Calculated properties

Calculations on Cs3Al3OSe4S (space group No. 14) with DD-r2SCANH with spin-orbit coupling yield a theoretical band gap of 4.85 eV.
Experiment gives unstrained ScVO4 (I41/amd) an optical gap of 3.49 eV (77 K, lowest band of the luminescence excitation spectrum). Calculations on scheelite ScVO4 (-1.6% uniaxial strain along [110]) with r2SCAN yield a theoretical band gap of 2.63 eV.
Experimentally, SnS2 (P-3m1) has a band gap of 2.14 eV (300 K, optical absorption). Calculations on SnS2 (space group Ibam) with r2SCAN+rVV10 yield a theoretical band gap of 2.39 eV.
Calculations on NbCo4Au (space group No. 216) with HSE06 yield a theoretical band gap of 0.00 eV.
With HSE06, we obtain for Zn2SnF6 (space group No. 162) a theoretical band gap of 4.48 eV.
With HISS, we obtain for Nb2GaSb3 (space group No. 115) a theoretical band gap of 0.00 eV.
With GW (G0W0@PBEsol), we obtain for Zn2SnSiO6 (space group R3) a theoretical band gap of 4.33 eV.
Calculations on RbSrGeCl5 (space group C2/c) with HSE06 yield a theoretical band gap of 4.89 eV.
Experiment gives MoSe2 (P63/mmc) a band gap of 1.09 eV (indirect). Calculations on MoSe2 (space group No. 187) with r2SCAN+rVV10 yield a theoretical band gap of 1.07 eV.
With HSE06, we obtain for Cs3AcTa2O8 (space group No. 164) a theoretical band gap of 5.79 eV.
Calculations on CsHgTl (space group No. 12) with r2SCAN yield a theoretical band gap of 0.00 eV.
Calculations on cubic RbBH4 (space group No. 216) with rev-vdW-DF2 yield a theoretical band gap of 5.82 eV.
Calculations on Sr3CaPd (space group No. 12) with r2SCAN yield a theoretical band gap of 0.00 eV.
With TASK, we obtain for NaGaBi (space group No. 12) (+3.6% shear strain between [100] and [010]) a theoretical band gap of 0.00 eV.
With HSE06, we obtain for CaThB2N4 (space group No. 155) a theoretical band gap of 3.10 eV.
With r2SCAN, we obtain for M-type GdTaO4 a theoretical band gap of 4.59 eV.
Calculations on C12H10AgN3O5 (space group No. 5) with HSE06 yield a theoretical band gap of 3.27 eV.
With HSE06+D3(BJ), we obtain for ordered Zn0.25Hg0.75P2 (space group No. 12) (+1.5% biaxial strain in the (100) plane) a theoretical band gap of 0.00 eV.
With PBE0+SOC, we obtain for CsPbO6I (space group No. 149) a theoretical band gap of 3.93 eV.
With r2SCAN-L, we obtain for orthorhombic perovskite KNbO3 (+3% shear strain between [001] and [100]) (remark: doubtful: the cells may differ in a second way, such as a distortion that only some of them made, so their differences needn't come from the stated change) a theoretical band gap of 2.21 eV.
With HSE06, we obtain for Li3TbSc2Se6 (space group C2/m) (remark: 4f levels left out) a theoretical band gap of 2.15 eV.
Calculations on Pd12Pt3Cu (space group No. 123) with r2SCAN yield a theoretical band gap of 0.00 eV.
With HSE06, we obtain for BaNiGe (space group Pnma) a theoretical band gap of 0.00 eV.
With HSE06, we obtain for the (100) surface of ScZr2Co (space group Pnma) (12.3 Å film) a theoretical band gap of 0.00 eV.